Task: estimate the DFT-r2SCAN result for Zr2ScSe3 (space group P-3m1).
Answer: computed bandgap energy 0.0 eV

Q: What does DFT-HSE06 give for In3Ag3Te4I4 (space group P-4)?
A: The computed bandgap energy is 1.7 eV.

Q: What does r2SCAN+D4 give for ZrCl2 (space group C2/m)?
A: The computed bandgap energy is 0.0 eV.

Q: What does DFT-HSE06 give for Pb2MgF6 (space group C2/c)?
A: The computed bandgap energy is 6.0 eV.

Task: estimate the DFT-PBEsol result for calcite-type strontium carbonate (space group R-3c).
Answer: computed bandgap energy 4.7 eV

Q: What does HSE03 give for GeSiO4 (space group Cmmm)?
A: The computed bandgap energy is 4.9 eV.

Task: estimate the DFT-r2SCAN result for Ba2MgAl3 (space group R-3m).
Answer: computed bandgap energy 0.0 eV

Q: What does DFT-PBEsol give for SnCO4 (space group C2/m)?
A: The computed bandgap energy is 1.4 eV.

Q: What does DFT-PBEsol give for Mg2Si (space group Fm-3m) (-2.4% biaxial strain in the (001) plane, other dimensions held)?
A: The computed bandgap energy is 0.0 eV.
Measurements on unstrained Mg2Si (Fm-3m) find a band gap of 0.71 eV (polycrystal).

Task: estimate the DFT-PBEsol result for HfTa3C4 (space group P4/mmm).
Answer: computed bandgap energy 0.0 eV

Q: What does r2SCAN+rVV10 give for NbTiCl8 (space group C2)?
A: The computed bandgap energy is 0.9 eV.

Task: estimate the DFT-HSE06 result for Cd2LaSbO6 (space group R3).
Answer: computed bandgap energy 3.2 eV

Q: What does r2SCAN+U give for CrCo2AsO6 (space group R3)?
A: The computed bandgap energy is 2.2 eV.

Q: What does DFT-HSE06 give for ordered Sc0.5In0.5N (space group Amm2)?
A: The computed bandgap energy is 1.9 eV.

Q: What does PBE0 give for TiHf2GeO8 (space group Cm)?
A: The computed bandgap energy is 5.4 eV.

Q: What does r2SCANh give for ordered Hf0.75Ti0.25O2 (space group P1)?
A: The computed bandgap energy is 4.5 eV.